Calculated properties

Within r2SCAN, Ga3O7P (#160) is found to have an electronic dielectric constant of 3.21, an ionic permittivity of 5.61, a refr. index of 1.79, a birefringence of 0.014, a R (below Eg) of 0.080 and an electronic polarizability volume of 12.3 Å³ per formula unit.
RuSi4P4 (P1) was studied in HSE06, where its electronic dielectric constant equals 12.5, its refr. index equals 3.53, its birefringence equals 0.090, its R (below Eg) equals 0.312 and its electronic polarizability volume equals 28.7 Å³ per formula unit.
Zn3La3SbSi2O14 (#150) was studied in HSE06, where its electronic dielectric constant equals 3.40, its refr. index equals 1.84, its birefringence equals 0.007, its R (below Eg) equals 0.088 and its electronic polarizability volume equals 32.4 Å³ per formula unit.
Within r2SCANh, Ta2Lu3NaRb4O12 (#3) is found to have an electronic dielectric constant of 3.14, a wavenumber of the lowest optical phonon at the Γ point of 44 cm⁻¹ and a highest Γ-point phonon frequency including LO–TO splitting of 718 cm⁻¹.
Within HSE06, RuZnLaSrO6 (#7) is found to have an electronic dielectric constant of 5.31, a refr. index of 2.31, a birefringence of 0.024, a R (below Eg) of 0.156 and an electronic polarizability volume of 17.4 Å³ per formula unit.
Within HSE06, AuNa2KO2 (#58) is found to have an electronic dielectric constant of 3.18, a refr. index of 1.78, a birefringence of 0.041, a R (below Eg) of 0.079 and an electronic polarizability volume of 10.8 Å³ per formula unit.
VNbBaO6 (#143) was studied in HSE06, where its electronic dielectric constant equals 3.99, its refr. index equals 2.00, its birefringence equals 0.346, its R (below Eg) equals 0.111 and its electronic polarizability volume equals 15.9 Å³ per formula unit.
Within r2SCAN and r2SCAN+rVV10, Mg2BaP2 (#164) is found to have an electronic dielectric constant of 7.24, an ionic permittivity of 6.77, a refr. index of 2.69, a birefringence of 0.049, a R (below Eg) of 0.210 and an electronic polarizability volume of 20.1 Å³ per formula unit.
Ba2CaIrO6 (Fm-3m) was studied in PBEsol+U (remark: has imaginary modes), where its electronic dielectric constant equals 7.63, its refr. index equals 2.76, its birefringence equals 0.000, its R (below Eg) equals 0.219, its electronic polarizability volume equals 23.6 Å³ per formula unit and its highest LO frequency of the IR-active modes equals 701 cm⁻¹.
SrLaAlO4 (I4mm) was studied in HSE06, where its electronic dielectric constant equals 3.83, its refr. index equals 1.96, its birefringence equals 0.016, its R (below Eg) equals 0.105 and its electronic polarizability volume equals 10.3 Å³ per formula unit. Measurements on SrLaAlO4 (alloy, I4/mmm) find a refractive index of 1.996 (along c, ellipsometry at 488 nm). Measurements on SrLaAlO4 (tetragonal, I4/mmm) find an electronic permittivity of 4.2 (along a, infrared reflectance).
Sm2SnS5 (Pbam) was studied in r2SCAN, where its electronic dielectric constant equals 9.14, its ionic permittivity equals 11.4, its refr. index equals 3.02, its birefringence equals 0.088, its R (below Eg) equals 0.253 and its electronic polarizability volume equals 30.2 Å³ per formula unit.
Within r2SCAN, strontium pyrotantalate (#36) is found to have an electronic dielectric constant of 4.12, a refr. index of 2.03, a birefringence of 0.082, a R (below Eg) of 0.116, an electronic polarizability volume of 18.7 Å³ per formula unit and a highest LO frequency of the IR-active modes of 879 cm⁻¹.
Within HSE06, NaNb3O8 (Ia-3) is found to have an electronic dielectric constant of 5.60, a wavenumber of the lowest optical phonon at the Γ point of -107 cm⁻¹ and a highest Γ-point phonon frequency including LO–TO splitting of 840 cm⁻¹.
Within HSE06, KAgO (I4/mmm) is found to have an electronic dielectric constant of 3.34, a refr. index of 1.83, a birefringence of 0.195, a R (below Eg) of 0.086 and an electronic polarizability volume of 6.89 Å³ per formula unit.
HfSrF6 (#67) was studied in r2SCAN (remark: has imaginary modes), where its electronic dielectric constant equals 2.35, its ionic permittivity equals 7.76, its refr. index equals 1.53, its birefringence equals 0.011, its R (below Eg) equals 0.044 and its electronic polarizability volume equals 8.09 Å³ per formula unit.
Ga2Ca3P4 (#15) was studied in HSE06, where its electronic dielectric constant equals 8.19, its refr. index equals 2.86, its birefringence equals 0.189, its R (below Eg) equals 0.232 and its electronic polarizability volume equals 33.8 Å³ per formula unit.
magnesium thiogallate (#15) was studied in HSE06, where its electronic dielectric constant equals 5.00, its refr. index equals 2.24, its birefringence equals 0.076, its R (below Eg) equals 0.146 and its electronic polarizability volume equals 20.1 Å³ per formula unit.
Ga2FeSe4 (#82) was studied in HSE06, where its electronic dielectric constant equals 6.64, its R (below Eg) equals 0.194 and its electronic polarizability volume equals 26.7 Å³ per formula unit.
Bi2EuO4I (#123) was studied in r2SCAN and HSE06, where its electronic dielectric constant equals 5.77, its ionic permittivity equals 18.8, its refr. index equals 2.40, its birefringence equals 0.185, its R (below Eg) equals 0.170 and its electronic polarizability volume equals 22.1 Å³ per formula unit.
Within r2SCAN, NbMgLaCaO6 (#8) is found to have an electronic dielectric constant of 4.36, an ionic permittivity of 31.5, a refr. index of 2.09, a birefringence of 0.040, a R (below Eg) of 0.124 and an electronic polarizability volume of 15.5 Å³ per formula unit.
IrSnSr2O6 (#14) was studied in r2SCAN and HSE06, where its electronic dielectric constant equals 5.06, its ionic permittivity equals 10.2, its refr. index equals 2.25, its birefringence equals 0.066, its R (below Eg) equals 0.148 and its electronic polarizability volume equals 17.6 Å³ per formula unit.
Al2CaAs2O7 (#155) was studied in r2SCAN, where its electronic dielectric constant equals 3.03, its ionic permittivity equals 3.98, its refr. index equals 1.74, its birefringence equals 0.104, its R (below Eg) equals 0.073 and its electronic polarizability volume equals 16.7 Å³ per formula unit.
GaInZn4O7 (#194) was studied in r2SCAN, where its electronic dielectric constant equals 4.15, its ionic permittivity equals 6.02, its refr. index equals 2.04, its birefringence equals 0.001, its R (below Eg) equals 0.117 and its electronic polarizability volume equals 18.7 Å³ per formula unit.
Within r2SCAN, MgSc2F8 (C2/m) is found to have an electronic dielectric constant of 2.35, an ionic permittivity of 5.44, a refr. index of 1.53, a birefringence of 0.092, a R (below Eg) of 0.044 and an electronic polarizability volume of 9.60 Å³ per formula unit.